Ge(111) covered by CdCl₂(0001) / r2SCAN+rVV10 / separation work 0.324 J m-2 / closest atomic contact across the interface 3.64 Å / interface dipole (ID) -0.125 eV
triclinic CuTiPSe₅ [P1̄], Seᵢ defect / r2SCAN+rVV10 with HSE06 band edges / unpaired-electron count n_unp at a net charge of +2 0.00 / unpaired-electron count n_unp at a net charge of +1 1 / unpaired-electron count n_unp at a net charge of 0 0.00
Y3Mg3CuAgAu [P-6] / r2SCAN / DOS at the Fermi level (SOC included) 0.71 per eV per atom
CuMnSb2Se5 [Cmc21] / r2SCAN+rVV10 / mean Bader atomic volume of copper 13.3 Å^3 / mean Bader atomic volume of manganese 11.7 Å^3 / mean Bader atomic volume of antimony 24.5 Å^3 / mean Bader atomic volume of selenium 28.1 Å^3
GdTiₓGa₁₋ₓO₃ (x = 0.5) [Pnma], random mixed crystal / HSE06 / calculated VBM–CBM gap 2.33 eV
trigonal Bi₄InTe₇ [P3̄m1] / r2SCAN+rVV10 / occupation n_6s per Bi atom 2.0 / occupied Bi 6s band center relative to the Fermi level -11.19 eV / occupation n_6p per Bi atom 2.6 / occupation n_5s per In atom 1.4 / occupied In 5s band center relative to the Fermi level -4.72 eV / occupation n_5p per In atom 1.6
triclinic Pb₅GeO₈ [P1̄], +1% biaxial strain in the (001) plane / r2SCAN+rVV10 / length of lattice vector a 5.281 Å / unit cell dimension b 5.512 Å / lattice parameter c 7.938 Å / crystal density 9.130 g/cm³ / mean nearest-neighbour (NN) spacing 2.046 Å / shortest bond length from Pb to its first coordination sphere 2.116 Å
monoclinic KTl₂Co₂F₇ [C2] / r2SCAN+U / maximum sphere-projected spin moment 2.62 μ_B / energy difference E_non-AM − EAM between the most stable non-altermagnetic and altermagnetic orders -31 meV per magnetic atom
hexagonal PdAu₁₅ [P6̄m2] / r2SCAN / Pd root mean square displacement (1D RMSD) at 0 K 0.040 Å / Au root mean square displacement (1D RMSD) at 0 K 0.035 Å
Cu₂CdSiSe₃.₅₈₃S₀.₄₁₇ [Pmn2₁], random mixed crystal / HSE06 / calculated Eg^SOC 1.63 eV / calculated bandgap bowing coefficient b 0.07 eV
orthorhombic GaNbO₄ (gallium orthoniobate) [Pnc2] / PBEsol / low-frequency dielectric constant 26.6
triclinic Sc(NH₃)Cl₃ [P1̄], (101) face / r2SCAN / γ_surf 0.06 J m-2
rhombohedral Ba₃Lu₄O₉ [R3], (022̄7) face / r2SCAN+rVV10 (remark: about 0.4 eV more on a face of like energy) / surface semilocal EA 0.24 eV / surface ionisation energy I at the semilocal level 4.11 eV
rhombohedral Na₄Bi₃InS₈ [R3̄m] / r2SCAN / occupation n_6s per Bi atom 2.0 / DOS-weighted average of E − E_VBM over occupied Bi 6s states -9.53 eV / occupation n_6p per Bi atom 2.1 / occupation n_5s per In atom 0.9 / DOS-weighted average of E − E_VBM over occupied In 5s states -5.73 eV / occupation n_5p per In atom 1.5
monoclinic KEu₂Si₄O₁₀F [P2₁/c] / r2SCAN / mean Bader atomic volume of potassium 20.6 Å^3 / mean Bader atomic volume of europium 19.4 Å^3 / mean Bader atomic volume of silicon 2.8 Å^3 / mean Bader atomic volume of oxygen 17.3 Å^3 / mean Bader atomic volume of fluorine 15.2 Å^3
Li2CoSiO4 [Pna21] / r2SCAN+U shifted to the HSE06 gap / threshold energy for direct absorption of 1 per micrometer 5.06 eV / calculated E_onset − Eg 0.03 eV / threshold energy for direct absorption of 10 per micrometer 6.01 eV / absorption coefficient at 589 nm from direct transitions 0.00 per μm / ideal solar cell efficiency η (thickness L = 0.5 μm, direct absorption) 0.0 %
β-plumbous fluoride / HSE06 / calculated minimum vertical gap between the valence and conduction bands 5.86 eV [experiment: band gap 5.0 eV (cubic)]
RaPb2(CO3)2F2 [R-3m] / r2SCAN+rVV10 / electron DOS effective mass 4.1 mₑ / Nc at 300 K 2.1e+20 cm⁻³ / splitting between the lowest and second-lowest conduction bands 0.63 eV / effective mass of a hole (m*h) 1.3 mₑ / valence band DOS mass 12 mₑ / effective density of states in the valence band at 300 K 9.9e+20 cm⁻³
tetragonal SrPd₂P₂ [I4/mmm] / r2SCAN (remark: without LO-TO splitting) / highest optical phonon frequency at Γ 386 cm-1
monoclinic HfTaMoO₆ [P2₁/c] / r2SCAN+U+rVV10 / cell volume per atom 11.9 Å3/atom
tetragonal YNiGa₃Ge [I4mm] / r2SCAN / σ_abs/V for a small spherical nanoparticle in water at λ = 400–700 nm 12 μm²/μm³ / σ_abs/V for a small spherical nanoparticle in water at λ = 700–1350 nm 4.7 μm²/μm³
CsRb2Mn3Cl9 [R-3m] / r2SCAN+U+rVV10 / ΔHf -1.95 eV atom⁻¹
tetragonal Fe₂Ir₃Zn [P4/mmm] / r2SCAN / EFG tensor eigenvalue Vzz for Fe 0.81 ×10²¹ V/m² / η of the EFG at Fe 0.00 / EFG tensor eigenvalue Vzz for Zn -0.59 ×10²¹ V/m² / η of the EFG at Zn 0.00 / magnitude of e²qQ/h at the Zn site 1.73 MHz / Zn NQR frequency ν_NQR (highest line) 0.519 MHz
Sb2O5 [C2/c] / vdW-DF3-opt2 / ΔHf -1.36 eV atom⁻¹ [experiment: formation enthalpy -971.9 kJ/mol (298 K, Barin thermochemical tables)]